First-principles data

| crystal | symmetry | case | expt. | theory | remark | result |
|---|---|---|---|---|---|---|
| C14 FeBe2 | P6_3/mmc | - | saturation moment per atom 0.65 μB (magnetization) | PBE | - | net magnetic moment μ 0.60 Bohr magnetons per atom |
| Bi2UO6 | P-3m1 | - | - | r2SCAN | - | cell volume per atom 13.9 A^3/atom |
| Na2MgGeS4 | Pc | - | - | r2SCAN | - | optical dielectric constant calculated with r2SCAN 4.25 |
| cubic BAs | - | - | bulk modulus 148 GPa (zinc blende) | r2SCAN | - | incompressibility 141 GPa |
| Li3LaSb2 | P-3m1 | - | - | r2SCAN | - | density 4.80 g/cm3; energy relative to the most stable decomposition products -29 meV atom⁻¹; crystal binding energy relative to isolated atoms 3.33 eV atom⁻¹ |
| Li2RaZrS4 | I-42m | - | - | r2SCAN | - | cell volume per atom 25.2 A^3/atom |
| KCu2P | P4/nmm | - | - | HSEsol | - | net magnetic moment μ 0.00 Bohr magnetons per atom |
| KAu(CN)2 | R-3m | - | KAu(CN)2 (R-3): density 3.45 g/cm³ (298 K) | r2SCAN | - | density 3.97 g/cm3; energy relative to the most stable decomposition products 165 meV atom⁻¹; crystal binding energy relative to isolated atoms 4.93 eV atom⁻¹ |
| TiTaRe2 | P4mm | - | - | PBEsol | - | second-order elastic constant C13 191.6 GPa; second-order elastic constant C33 369.8 GPa; second-order elastic constant C44 122.2 GPa; direction-averaged ωp 5.856 eV; Drude ħω_p (ab-plane component) 6.023 eV; intraband plasma frequency ωp (E ∥ c) 5.508 eV |
| akimotoite (MgSiO3) | R-3 | at 3 GPa | - | BLYP | doubtful | mh* (harmonic average over directions) 2.563 m_0 |
| calcite-type FeBO3 | R-3c | - | ordered moment 4.7 μB (for Fe, 77 K) | revPBE | - | maximum atom-resolved spin moment 3.768 Bohr magnetons |
| InI | Cmcm | at 1 GPa | - | PBEsol | without LO-TO splitting | top zone-centre optical mode 97 cm⁻¹ |
| CsPd4P2 | Cmmm | - | - | PBE | - | net magnetic moment μ 0.00 Bohr magnetons per atom |
| Ti2Ta5In | P4/mmm | - | - | PBEsol | - | net magnetic moment μ 0.00 Bohr magnetons per atom |
| W2CoB2 | Immm | - | - | PET-OMat-S (machine-learned potential) | - | heat of formation -0.46 eV atom⁻¹ |
| BaCu2O4 | P4_2/mmc | no spin | - | r2SCAN+rVV10 | - | heat of formation -1.33 eV atom⁻¹ |
| PSBr3 | Pnma | - | - | r2SCAN+D4 | - | cell volume per atom 33.8 A^3/atom |
| TlAgTe | P2_13 | - | TlAgTe (Pnma): volume 27.63 Å³/atom (diffraction) | r2SCAN | - | cell volume per atom 31.3 A^3/atom |
| AgScS2 | P-3m1 | - | - | r2SCAN+rVV10 | - | cell volume per atom 19.0 A^3/atom |
| SiS2 | P3221 | - | - | PET-OMAD-S (machine-learned potential) | - | incompressibility 35 GPa |
| InGaNSb | R3m | - | - | r2SCAN | without LO-TO splitting | top zone-centre optical mode 550 cm⁻¹ |
| Cs2AgYCl6 | Fm-3m | - | - | r2SCAN | - | cell volume per atom 30.8 A^3/atom |
| AgSbS2 | Cc | - | band gap 1.72 eV (miargyrite, monoclinic, powder, diffuse reflectance spectroscopy) | HSE06 | - | theoretical smallest direct gap 1.10 eV |
| HgBe2F6 | C2/c | - | - | r2SCAN+rVV10 | - | cell volume per atom 12.3 A^3/atom |